Calculated properties

| Crystal | Space group | Method | Result | experiment |
|---|---|---|---|---|
| Hf₄Ge₂CN | P3̄m1, #164 | r²SCAN | energy above hull 94 meV/atom; cohesive energy 6.74 eV/atom; states at Fermi level 0.35 per eV per atom; unenhanced Sommerfeld coefficient 6.64 mJ/(mol K²); density 11.86 g/cm³; formation energy with spin-orbit coupling -1.036 eV/atom | - |
| FeCo₆Si₃ | P2₁/m, #11 | r²SCAN | energy above hull 75 meV/atom; cohesive energy 4.99 eV/atom; states at Fermi level 0.22 per eV per atom; unenhanced Sommerfeld coefficient 5.3 mJ/(mol K²); density 7.67 g/cm³ | - |
| CaMg₆Zn₆ | Immm, #71 | r²SCAN | energy above hull 10 meV/atom; cohesive energy 1.78 eV/atom; states at Fermi level 0.30 per eV per atom; unenhanced Sommerfeld coefficient 9.2 mJ/(mol K²); density 3.97 g/cm³ | - |
| TiPt3Ga | C2/c | r²SCAN | energy above hull 37 meV/atom; cohesive energy 5.75 eV/atom; states at Fermi level 0.38 per eV per atom; unenhanced Sommerfeld coefficient 4.45 mJ/(mol K²); density 15.52 g/cm³; formation energy with spin-orbit coupling -0.810 eV/atom | - |
| MnNiSb4 | P2/m | r²SCAN | energy above hull 51 meV/atom; cohesive energy 3.15 eV/atom; states at Fermi level 0.39 per eV per atom; unenhanced Sommerfeld coefficient 5.46 mJ/(mol K²); density 7.34 g/cm³; formation energy with spin-orbit coupling -0.138 eV/atom | - |
| NbCo4Ir | F-43m | r²SCAN | energy above hull 16 meV/atom; cohesive energy 5.59 eV/atom; states at Fermi level 0.81 per eV per atom; unenhanced Sommerfeld coefficient 11.46 mJ/(mol K²); density 11.64 g/cm³; formation energy with spin-orbit coupling -0.182 eV/atom | - |
| CaAg2Bi2 | Cmcm | r2SCAN+rVV10 | energy above hull 51 meV/atom; cohesive energy 3.07 eV/atom; states at Fermi level 0.45 per eV per atom; unenhanced Sommerfeld coefficient 5.35 mJ/(mol K²); density 8.98 g/cm³; formation energy with spin-orbit coupling -0.340 eV/atom | - |
| BaCa₂Zn₃ | P4/mmm, #123 | r²SCAN | energy above hull 53 meV/atom; cohesive energy 1.96 eV/atom; states at Fermi level 0.71 per eV per atom; unenhanced Sommerfeld coefficient 10.02 mJ/(mol K²); density 4.22 g/cm³ | - |
| Ti₃Ge | Pm3̄m, #221 | r²SCAN | energy above hull 89 meV/atom; cohesive energy 4.90 eV/atom; states at Fermi level 0.84 per eV per atom; unenhanced Sommerfeld coefficient 7.92 mJ/(mol K²); density 5.62 g/cm³ | - |
| Y₃Pd₈Zn | R3m, #160 | r²SCAN | energy above hull 146 meV/atom; cohesive energy 4.61 eV/atom; states at Fermi level 0.40 per eV per atom; unenhanced Sommerfeld coefficient 11.3 mJ/(mol K²); density 9.03 g/cm³ | - |
| Sc₂Pt₄AlGe | Amm2, #38 | r²SCAN | energy above hull 43 meV/atom; cohesive energy 5.92 eV/atom; states at Fermi level 0.28 per eV per atom; unenhanced Sommerfeld coefficient 5.28 mJ/(mol K²); density 12.2 g/cm³; formation energy with spin-orbit coupling -1.108 eV/atom | - |
| VW | Pm3̄m, #221 | r²SCAN | energy above hull 3 meV/atom; cohesive energy 6.40 eV/atom; states at Fermi level 0.86 per eV per atom; unenhanced Sommerfeld coefficient 4.04 mJ/(mol K²); density 13.53 g/cm³; formation energy with spin-orbit coupling -0.071 eV/atom | - |
| La2PTe | R-3m | r2SCAN+rVV10 | energy above hull 0.0 meV/atom; cohesive energy 5.54 eV/atom; states at Fermi level 0.44 per eV per atom; unenhanced Sommerfeld coefficient 4.16 mJ/(mol K²); density 5.94 g/cm³; formation energy with spin-orbit coupling -1.912 eV/atom | - |
| 2H-niobium disulfide (NbS2) | - | r2SCAN+rVV10 | energy above hull 72 meV/atom; cohesive energy 5.46 eV/atom; states at Fermi level 0.63 per eV per atom; unenhanced Sommerfeld coefficient 4.47 mJ/(mol K²); density 4.09 g/cm³ | Sommerfeld coefficient = 18.39 mJ/(mol K²) (below 10 K, from the heat capacity, on a polycrystal), density = 4.41 g/cm³ (hexagonal); NbS2 (phase not stated): cohesive energy = 5.68 eV per atom |
| Sc₈FeGa₃ | P6₃mc, #186 | r²SCAN | energy above hull 6 meV/atom; cohesive energy 4.21 eV/atom; states at Fermi level 0.67 per eV per atom; unenhanced Sommerfeld coefficient 18.8 mJ/(mol K²); density 4.28 g/cm³ | - |
| Nb₂Ni₂In | P4₂/mnm, #136 | r²SCAN | energy above hull 0.0 meV/atom; cohesive energy 5.17 eV/atom; states at Fermi level 0.58 per eV per atom; unenhanced Sommerfeld coefficient 6.85 mJ/(mol K²); density 9.08 g/cm³ | - |
| Ti3NiZn2 | P4/mmm | r²SCAN | energy above hull 40 meV/atom; cohesive energy 3.88 eV/atom; states at Fermi level 0.43 per eV per atom; unenhanced Sommerfeld coefficient 6.12 mJ/(mol K²); density 6.23 g/cm³ | - |
| VFeCoSn | F4̄3m, #216 | r²SCAN | energy above hull 186 meV/atom; cohesive energy 4.32 eV/atom; states at Fermi level 0.47 per eV per atom; unenhanced Sommerfeld coefficient 4.40 mJ/(mol K²); density 8.76 g/cm³; formation energy with spin-orbit coupling 0.013 eV/atom | - |
| CaPd6In6 | Immm | r²SCAN | energy above hull 40 meV/atom; cohesive energy 3.75 eV/atom; states at Fermi level 0.59 per eV per atom; unenhanced Sommerfeld coefficient 17.9 mJ/(mol K²); density 9.14 g/cm³ | - |
| Zr₂Pt₉Ag | P4/mmm, #123 | r²SCAN | energy above hull 8 meV/atom; cohesive energy 6.21 eV/atom; states at Fermi level 0.70 per eV per atom; unenhanced Sommerfeld coefficient 19.7 mJ/(mol K²); density 17.62 g/cm³; formation energy with spin-orbit coupling -0.735 eV/atom | - |
| LaY₃Mg | C2/m, #12 | r²SCAN | energy above hull 31 meV/atom; cohesive energy 3.62 eV/atom; states at Fermi level 0.85 per eV per atom; unenhanced Sommerfeld coefficient 10.05 mJ/(mol K²); density 4.39 g/cm³ | - |
| Ca₃Cu₄Zn₂ | C2/m, #12 | r²SCAN | energy above hull 0.0 meV/atom; cohesive energy 2.94 eV/atom; states at Fermi level 0.50 per eV per atom; unenhanced Sommerfeld coefficient 10.53 mJ/(mol K²); density 4.74 g/cm³ | - |
| Sc₃IrGa₅ | P6̄2m, #189 | r²SCAN | energy above hull 0.0 meV/atom; cohesive energy 4.52 eV/atom; states at Fermi level 0.29 per eV per atom; unenhanced Sommerfeld coefficient 6.12 mJ/(mol K²); density 7.18 g/cm³; formation energy with spin-orbit coupling -0.810 eV/atom | - |
| Y3Ga3Ge | Imm2 | r²SCAN | energy above hull 54 meV/atom; cohesive energy 4.33 eV/atom; states at Fermi level 0.45 per eV per atom; unenhanced Sommerfeld coefficient 7.42 mJ/(mol K²); density 5.80 g/cm³ | - |
| Mg₄RuIrGe₂ | P6̄m2, #187 | r²SCAN | energy above hull 27 meV/atom; cohesive energy 3.89 eV/atom; states at Fermi level 0.51 per eV per atom; unenhanced Sommerfeld coefficient 9.68 mJ/(mol K²); density 6.40 g/cm³; formation energy with spin-orbit coupling -0.385 eV/atom | - |
| Sr₂Pd₄AuSb₃ | P4̄m2, #115 | r²SCAN | energy above hull 13 meV/atom; cohesive energy 3.89 eV/atom; states at Fermi level 0.43 per eV per atom; unenhanced Sommerfeld coefficient 10.1 mJ/(mol K²); density 8.46 g/cm³; formation energy with spin-orbit coupling -0.777 eV/atom | - |
| CrPd₅Cu₄ | P4/mmm, #123 | r²SCAN | energy above hull 1 meV/atom; cohesive energy 4.09 eV/atom; states at Fermi level 0.41 per eV per atom; unenhanced Sommerfeld coefficient 9.7 mJ/(mol K²); density 10.29 g/cm³ | - |
| Ti₂Pt₉Cu | P4/mmm, #123 | r²SCAN | energy above hull 0.0 meV/atom; cohesive energy 6.06 eV/atom; states at Fermi level 0.82 per eV per atom; unenhanced Sommerfeld coefficient 23.2 mJ/(mol K²); density 17.87 g/cm³; formation energy with spin-orbit coupling -0.672 eV/atom | - |
| V₄Si₂C | Pbam, #55 | r²SCAN | energy above hull 97 meV/atom; cohesive energy 5.67 eV/atom; states at Fermi level 0.57 per eV per atom; unenhanced Sommerfeld coefficient 9.45 mJ/(mol K²); density 5.28 g/cm³ | - |
| Mg₂AgZn₂ | C2/c, #15 | r²SCAN | energy above hull 74 meV/atom; cohesive energy 1.96 eV/atom; states at Fermi level 0.26 per eV per atom; unenhanced Sommerfeld coefficient 3.05 mJ/(mol K²); density 5.46 g/cm³ | - |
| ZrNb₃S₆ | P6₃22, #182 | r²SCAN | energy above hull 7 meV/atom; cohesive energy 5.74 eV/atom; states at Fermi level 0.09 per eV per atom; unenhanced Sommerfeld coefficient 2.1 mJ/(mol K²); density 4.87 g/cm³ | - |
| inverse perovskite Sr₃PbO | - | r2SCAN+rVV10 | energy above hull 0.0 meV/atom; cohesive energy 4.06 eV/atom; states at Fermi level 0.003 per eV per atom; unenhanced Sommerfeld coefficient 0.035 mJ/(mol K²); density 5.94 g/cm³; formation energy with spin-orbit coupling -1.711 eV/atom | - |